Calculated properties

We ran HSE12 on a neutral Zr vacancy in Ra2ZrSnO6 (Fm-3m) (40-atom cell) (remark: doubtful) and found that its calculated widest gap near the Fermi level is 4.795 eV. When a neutral Na-on-Ga antisite in NaIn2GaI4 (P2/m) (32-atom cell) is calculated with HSE06, the calculated widest gap near the Fermi level is 2.158 eV and the calculated gap between filled and empty levels is 2.158 eV. We ran HSE06 on CaAl$_2$Se$_4$ (Cccm) and found that its calculated widest gap near the Fermi level is 3.899 eV and its calculated gap between filled and empty levels is 3.899 eV. We ran HSE06 on Sb$_{\mathrm{Po}}$ in Cs$_2$PoCl$_2$Br$_4$ (I4/mmm) (1 in 4) and found that its calculated widest gap near the Fermi level is 1.657 eV, its calculated gap between filled and empty levels is 0.852 eV, its net spin moment of the cell is 1 μB and its largest spin moment on one atom is 0.186 μB. We ran B3LYP on Al$_5$P$_2$Sb$_3$ (Imm2) and found that its calculated widest gap near the Fermi level is 1.665 eV and its calculated gap between filled and empty levels is 1.665 eV. We ran MN15 on As$_{\mathrm{Se}}$ in Fr$_2$PdSe$_2$ (Immm) (1 in 14) and found that its calculated widest gap near the Fermi level is 2.604 eV, its calculated gap between filled and empty levels is 2.604 eV, its net spin moment of the cell is 1 μB and its largest spin moment on one atom is 0.367 μB. As measured, Cd0.5Zn0.5S0.5Se0.5 (wurtzite, P63mc) has a band gap of 2.45 eV (film, 300 K, optical transmission). We ran r²SCAN+rVV10 on CdZnSSe (P3m1) and found that its calculated widest gap near the Fermi level is 1.176 eV and its calculated gap between filled and empty levels is 1.176 eV. We ran HSE06 on SrBi$_2$S$_4$ (Cmcm) and found that its calculated widest gap near the Fermi level is 1.583 eV and its calculated gap between filled and empty levels is 1.583 eV. When In$_4$Ga$_4$Se$_7$Te (Pm) is calculated with HSE06+D3(BJ), the calculated widest gap near the Fermi level is 1.249 eV and the calculated gap between filled and empty levels is 1.249 eV. We ran DD-PBE0 on Al$_{\mathrm{Si}}$ in Mg$_4$TiSiO$_8$ (C2/m) (1 in 4) (remark: doubtful: the run may have ended in a false, metastable or unconverged electronic or spin state) and found that its calculated widest gap near the Fermi level is 4.559 eV, its calculated gap between filled and empty levels is 0.000 eV and its largest spin moment on one atom is 0.198 μB. When Zn$_{\mathrm{Cd}}$ in BeCd$_4$Te$_5$ (I$\bar{4}$) (1 in 12) is calculated with HSE06, the calculated widest gap near the Fermi level is 1.957 eV and the calculated gap between filled and empty levels is 1.957 eV. We ran vdW-DF-cx on Fe$_2$P$_2$O$_7$ (C2/m) (remark: doubtful: the cells may differ in a second way, such as a distortion that only some of them made, so their differences needn't come from the stated change) and found that its calculated widest gap near the Fermi level is 0.569 eV and its calculated gap between filled and empty levels is 0.265 eV. We ran HSE06 on GdPS (Pnma) and found that its calculated widest gap near the Fermi level is 0.713 eV, its calculated gap between filled and empty levels is 0.713 eV and its largest spin moment on one atom is 7.032 μB. We ran PBEsol on the neutral Cl vacancy in ClLuO₄Sb₂ (P4/mmm) (32-site supercell) and found that its calculated widest gap near the Fermi level is 0.881 eV and its calculated gap between filled and empty levels is 0.000 eV. We ran r²SCAN+D3(BJ) on V$_{\mathrm{S}}$[0] (site 4 of 4) in CdHgZnS$_3$ (P1) (24-atom cell) and found that its calculated widest gap near the Fermi level is 1.101 eV and its calculated gap between filled and empty levels is 1.101 eV. When Li$_{\mathrm{Ge}}$ in ZrGeO$_4$ (I4$_1$/a) (1 in 10) is calculated with r²SCAN, the calculated widest gap near the Fermi level is 3.733 eV and the calculated gap between filled and empty levels is 0.047 eV. We ran DSH on In4GaAlN6 (R3) and found that its calculated widest gap near the Fermi level is 1.653 eV and its calculated gap between filled and empty levels is 1.653 eV. We ran r²SCAN+D3(BJ)-ATM on Cd$_6$SSe$_4$Te (Cm) and found that its calculated widest gap near the Fermi level is 0.900 eV and its calculated gap between filled and empty levels is 0.900 eV. When InGaO3 (β-Ga2O3 type, C2/m) is measured, the band gap is 3.3 eV (approximate). We ran M11 on InGaO$_3$ II and found that its calculated widest gap near the Fermi level is 9.263 eV and its calculated gap between filled and empty levels is 9.263 eV. We ran r²SCAN on Cl$_{\mathrm{O}}$ (5-fold site) in RbLiCrO$_4$ (P31c) (1 in 24) (remark: doubtful: the run may have ended in a false, metastable or unconverged electronic or spin state) and found that its calculated widest gap near the Fermi level is 2.711 eV and its calculated gap between filled and empty levels is 0.000 eV. We ran HSE06 on V$_{\mathrm{Sb}}$[0] (site 3 of 3) in In$_4$AlP$_2$Sb$_3$ (P1) (30-atom cell) and found that its calculated widest gap near the Fermi level is 0.381 eV and its calculated gap between filled and empty levels is 0.000 eV. When In3P2As (C2) is calculated with RS-DDH, the calculated widest gap near the Fermi level is 0.873 eV and the calculated gap between filled and empty levels is 0.873 eV. When Ga$_{\mathrm{Cd}}$ (site 2 of 2) in Cd$_2$HgSe$_3$ (R3) (1 in 8) is calculated with M11-L, the calculated widest gap near the Fermi level is 0.880 eV and the calculated gap between filled and empty levels is 0.000 eV. We ran HSE06 on SrCuW$_2$O$_8$ (P$\bar{1}$) (remark: doubtful) and found that its calculated widest gap near the Fermi level is 3.130 eV.